Computed values

[hybrid DFT (HSE06)] wolframite-type MnReO4: calculated energy gap = 1.51 eV
[hybrid DFT (HSE06)] RbCl4F5 [I4/m]: calculated energy gap = 4.06 eV
[hybrid DFT (HSE06)] MoTeSe [P63mc]: calculated energy gap = 1.10 eV
[GW (G₀W₀@r2SCAN)] SnPb3F4Br4 [Cm]: calculated energy gap = 3.73 eV
[hybrid DFT (HSE06)] Ti2MgZnGa2 [P-6m2], 1 + 1 superlattice: calculated energy gap = 0.00 eV
[r2SCANh] NaZn2GaTe4 [I-42m]: calculated energy gap = 2.02 eV
[HISS] rhombohedral Bi2Te3, -1.2% strain applied along the [1-100] axis: calculated energy gap = 1.00 eV [expt.: unstrained Bi2Te3 (rhombohedral tetradymite, R-3m): band gap 0.15 eV (spectroscopy)]
[DFT (r2SCAN)] Y4ScMg5 [P4/mmm]: calculated energy gap = 0.00 eV
[hybrid DFT (HSE06)] Ra3ThS7 [Imm2]: calculated energy gap = 2.92 eV
[DFT (r2SCAN)] Sc6PtCu5 [Cmmm]: calculated energy gap = 0.00 eV
[hybrid DFT (HSE06)] KTl2AgF8 [Pmmm]: calculated energy gap = 1.76 eV
[mBJ] Ba2SnS3 [P-3m1]: calculated energy gap = 2.18 eV